r²SCAN run on Sc₂ZrAu₆ (No. 12) finished: ⟨q_Bader⟩(Sc) = 1.69 e, ⟨q_Bader⟩(Zr) = 1.82 e, ⟨q_Bader⟩(Au) = -0.87 e
r²SCAN+U run on Sr₂Ti₂AsF₅ (No. 13) finished: density ρ = 4.40 g cm⁻³, energy above the lowest-energy combination of other phases = -53 meV/atom, density of states at the Fermi level = 0.01 per eV per atom
r²SCAN+rVV10 with HSE06 band edges run on P213 OsSi(110) on F-43m ZnSe(110) finished: valence band offset of OsSi with respect to ZnSe = 1.76 eV, conduction band offset of OsSi with respect to ZnSe = 0.212 eV
r²SCAN run on IrGa2Sn (Cmcm) finished: EFG tensor eigenvalue Vzz for Ga = -2.22 ×10²¹ V/m², Ga quadrupolar asymmetry parameter ηQ = 0.65, magnitude of e²qQ/h at the Ga site = 9.17 MHz, highest Ga NQR frequency = 4.90 MHz, EFG tensor eigenvalue Vzz for Sn = 32.7 ×10²¹ V/m², Sn quadrupolar asymmetry parameter ηQ = 0.67
r²SCAN+rVV10 shifted to the HSE06 gap run on K2CuCl3 (Pnma) finished: photon energy at which the direct absorption coefficient reaches 1 μm⁻¹ = 4.14 eV, calculated optical absorption onset relative to Eg = 0.07 eV, α_direct at λ = 589 nm = 0.00 per μm, photovoltaic efficiency limit of a 0.5 μm film from direct optical transitions = 0.0 %
r²SCAN run on HfV₂N (No. 129) finished: heat of formation = -0.97 eV atom⁻¹
r²SCAN run on Ca2Cu7Al3 (P2/m) finished: EFG tensor eigenvalue Vzz for Ca = 2.08 ×10²¹ V/m², Ca quadrupolar asymmetry parameter ηQ = 0.18, magnitude of e²qQ/h at the Ca site = 2.05 MHz, highest Ca NQR frequency = 0.438 MHz
r²SCAN run on Li₃SmBi₂ (No. 164) finished: λ at the reflectance dip = 520 nm, dip reflectance = 39 %
r²SCAN with HSE06's shift run on amorphous Ga29S71 (remark: a learned potential made the glass) finished: RI at 1550 nm = 2.175
HSE run on NaAlGeO4 (Pnma) finished: calculated Eg^dir = 5.20 eV, density ρ = 4.68 g cm⁻³
r²SCAN run on HfMnIr₂ (No. 225) finished: Mn local moment = 4.09 μ_B, Ir local moment = 0.43 μ_B
r²SCAN run on Sm₂O₂Se (No. 164), at 300 K finished: a-axis κph within one 100 nm crystallite = 9.7 W/m·K, κL along b in a single 100 nm grain = 9.7 W/m·K, lattice contribution to the thermal conductivity along c within one grain of size 100 nm = 5.9 W/m·K
PET-OMat-S (machine-learned potential) run on KCdSb (P63/mmc) finished: wavenumber of the lowest-lying optical phonon at the Brillouin zone centre (negative if imaginary) = 25.83 cm⁻¹
TM run on UFe₂Si₂ (No. 139), +2.25% biaxial strain in the (001) plane, other dimensions held finished: calculated band gap = 0.00 eV; vs observed: unstrained UFe2Si2 (ThCr2Si2 type, I4/mmm): band gap 0 eV (a metal, no gap)
r²SCAN with HSE06 band edges run on Na2CuH3 (Cmce), Na vacancy, site 8f at 0 0.05 0.15, in equilibrium with the phases into which the crystal would decompose (remark: further charges may be stable) finished: defect formation energy at the valence band maximum (q = -1) = 2.38 eV
PBEsol, at 300 K with vibrations run on zircon-type yttrium arsenate finished: mean atomic volume at T = 300 K from the PBEsol functional with lattice vibrations = 13.12 A^3/atom; vs observed: volume 12.40 Å³/atom (diffraction)
r²SCAN run on Li2TlAl (F-43m), (111) surface finished: E_surf = 0.54 J m⁻²
HSE run on Tl₂TbBiS₄ (No. 10) (remark: 4f levels left out) finished: calculated band gap = 1.30 eV
r²SCAN+U run on Fe₅Sb(PO₄)₆ (No. 1) finished: B/G ratio = 3.14, speed of sound (longitudinal) = 7.41 km/s, speed of sound (transverse waves) = 3.50 km/s, Debye-averaged speed of sound = 3.94 km/s, Debye temp. = 509 K, amorphous limit of the lattice thermal conductivity = 1.5 W/m·K
r²SCAN+U+rVV10 run on Rb₂AgVBr₆ (No. 12) finished: magnetization M = 0.00 μB/atom
r²SCAN and r²SCAN+rVV10 run on C2H10As2N2O4 (C2/c) finished: frequency of the highest polar LO mode = 3127 cm⁻¹
HSE06 + spin-orbit coupling run on Hg₃Se₂S (No. 9), conduction-band electrons finished: thermopower S with 1e+18 carriers/cm³ at 600 K = -67 μV/K, thermopower S with 1e+19 carriers/cm³ at 600 K = -70 μV/K
HSE06+D3(BJ) run on C₂₆H₁₇F₂NO₄ (No. 2), at 6 GPa (remark: doubtful: the cell isn't fully relaxed) finished: calculated band gap = 3.53 eV
r²SCAN run on Ba₂PdAuAl₆ (No. 166) finished: EFG tensor eigenvalue Vzz for Al = -2.72 ×10²¹ V/m², Al quadrupolar asymmetry parameter ηQ = 0.60, magnitude of e²qQ/h at the Al site = 9.65 MHz, highest Al NQR frequency = 2.72 MHz
r²SCAN+rVV10 run on Dy₅Sb₃ (No. 193) (remark: 4f levels left out) finished: density of states at the Fermi level with spin-orbit coupling = 0.68 per eV per atom
r²SCAN+U run on K₂BiNi₂V₃O₁₂ (No. 142) finished: maximum magnetic moment on an individual atom = 1.71 μ_B, μ0M = 0.00 T, E(lowest non-FM order) − E(FM) = -1 meV per magnetic atom
r²SCAN+rVV10, from the Fermi surface run on GaSn₂Ge₂ (No. 141) finished: ⟨ωp⟩ = 3.60 eV
GGA-PBEsol run on Sc₂SbAsO₈ (No. 2) finished: heat of formation = -2.35 eV atom⁻¹
r²SCAN run on Fr3Ag2F6 (I4/mmm) finished: density of states at the Fermi level with spin-orbit coupling = 0.12 per eV per atom
GGA-PBEsol run on chalcopyrite copper aluminium diselenide, -1% biaxial strain in the (100) plane finished: mean atomic volume = 21.1 A^3/atom; vs observed: unstrained CuAlSe2 (I-42d): volume 21.54 Å³/atom (diffraction)
r²SCAN run on Ba3LaBi2O9 (P-3m1) finished: Im ε_inter at ħω = 3 eV = 2.0, Im ε_inter at ħω = 5 eV = 1.4
r²SCAN run on BaCo₂GeP (No. 107) finished: λ at the reflectance dip = 500 nm, dip reflectance = 31 %